Crystal  Space group  Case  Theory  Remark  Result  observed
LaPt₅Sn₂  Immm  -  r²SCAN  -  electrons per atom (filled shells, Sn 5s) 1.4; band centre from the Fermi level (filled shells, Sn 5s) -8.25 eV; electrons per atom (filled shells, Sn 5p) 2.6; band centre from the Fermi level (filled shells, Sn 5p) -4.03 eV  -
KNa₂MnS₄  I4̄2m  -  r2SCAN+rVV10  -  hole mass (in the ab plane) 4.4 m_e; hole mass (along c) 2.5 m_e  -
Ba₃In₂O₆  I4/mmm  -  DD-RSH-CAM with spin-orbit coupling  -  computed band gap 3.1 eV  band gap = 2.8 eV (tetragonal, powder)
TaSn₃S₈  C2/m  isolated sheet, 2 layers  HSE06+D3(BJ)  -  density of states within about 0.2 eV of the Fermi level 0.117 states/eV per atom  -
ordered Hg₀.₅Zn₀.₅Te  P4̄m2  -  r2SCAN+rVV10  -  electron density of states mass 0.051 m_e; effective density of conduction states at 300 K 2.9e+17 per cm³; distance to the next conduction band 1.70 eV; hole mass 0.41 m_e; hole density of states mass 0.84 m_e; effective density of valence states at 300 K 1.9e+19 per cm³  -
AuInSn  F4̄3m  neutral antisite In on the Au sublattice, 24-atom cell  HSE06  doubtful  density of states within about 0.4 eV of the Fermi level 0.317 states/eV per atom  -
Y₂FeB₆  Pbam  -  r²SCAN  -  formation energy -0.6 eV/atom  -
MoCr₂Pt₉  P4/mmm  -  r2SCAN with spin–orbit coupling  -  orbital moments (spins along c, Cr) 0.110 μB; orbital moments (spins along a, Cr) 0.109 μB  -
VO₂ (vanadium dioxide)  C2/c  -  r2SCAN+U shifted to the HSE06 gap  -  computed onset above band gap 0.17 eV; onset of direct absorption at 10 per μm 2.63 eV; direct absorption at 589 nm 0.00 per μm; efficiency of an ideal solar cell 0.5 μm thick by direct absorption 12.5 %  -
tetragonal NbRu  -  -  r²SCAN  -  quadrupole coupling size (Ru) 43.0 MHz; highest NQR line (Ru) 12.9 MHz  -
NaI₂  C2/c  -  r2SCAN+rVV10  -  plasma frequency 4.42 eV; rms Fermi velocity 13.2 ×10⁵ m/s; resistivity times mean free path 33.3 ×10⁻¹⁶ Ω m²; lowest plasma frequency 0.35 eV; highest plasma frequency 7.17 eV; resistivity times mean free path along best axis 12.7 ×10⁻¹⁶ Ω m²  -
SrOsO3  Pnma  (010) surface, ending in half a plane of Os over O  r²SCAN  -  surface energy 1.3 J/m2  -
Y₂CrMoCSi₂  Cm  (010) face, 5.6 Å film  r²SCAN  doubtful  work function 3.8 eV  -
Ag₂MnZrSe₄  Fmm2  -  PBEsol+DMFT  -  largest lasting moment of a d shell in the paramagnet 4.744 μB; largest instantaneous moment of a d shell 4.772 μB  -
Pb₅Zr₃Ti₂O₁₅ (PZT 60/40)  Cm  -  r²SCAN  -  highest polar longitudinal frequency 804 cm-1  -
BaPt₂Au₄  I4/mmm  -  r²SCAN  -  unscreened plasma energy of free electrons 3.76 eV; least unscreened plasma energy over polarisations 2.64 eV; lowest plasmon 23.13 eV; sunlight absorbed by an opaque piece 44 %; daylight through a 10 nm film 28 %; width of hyperbolic range 0.00 eV  -
C₁₀H₈N₂O₄  P2₁  -  r2SCAN+rVV10  -  distance to the next valence band 0.00 eV  -
TaWS₄  R3m  2 + 2 superlattice  HSE06+D3(BJ)  -  computed band gap 0.0 eV  -
CaScIn₂  P4/mmm  -  r²SCAN  -  elastic constant (C11) 62.9 GPa; elastic constant (C12) 45.9 GPa; elastic constant (C13) 46.5 GPa; elastic constant (C33) 64.1 GPa; elastic constant (C44) 48.0 GPa; elastic constant (C66) 51.7 GPa  -
Pd₄Ag₃Hg  Pmmm  (211) face  r²SCAN  -  work function 4.8 eV  -
kalsilite-type KFeSiO₄  -  start: r²SCAN  spin-polarised G₀W₀@r2SCAN (with r2SCAN+U's spin-orbit coupling added)  -  band gap by G0W0 from r2SCAN with spin-orbit coupling 5.27 eV; splitting of the conduction edge between the spins by G0W0 from r2SCAN with spin-orbit coupling 0.00 eV; margin from the conduction edge up to the lowest empty d level by G0W0 from r2SCAN with spin-orbit coupling 0.00 eV  -
Ba4Si3GeO12  P1  -  HSE06  -  transverse speed of sound in a polycrystal 2.572 km/s; elastic Debye temperature 335.3 K  -
Pb₄Bi₅Te₅  Imm2  -  r2SCAN+rVV10  -  density 8.66 g/cm³; energy above competing phases 56 meV/atom; cohesive energy 2.95 eV/atom; states at Fermi level 0.19 per eV per atom  -
Na₂CuAuTe₂  P6̄m2  -  r2SCAN+rVV10  -  states at the Fermi level per eV per atom of its element (Cu 3d) 0.001; states at the Fermi level per eV per atom of its element (Au 5d) 0.015; states at the Fermi level per eV per atom of its element (Te 5s) 0.00; states at the Fermi level per eV per atom of its element (Te 5p) 0.020  -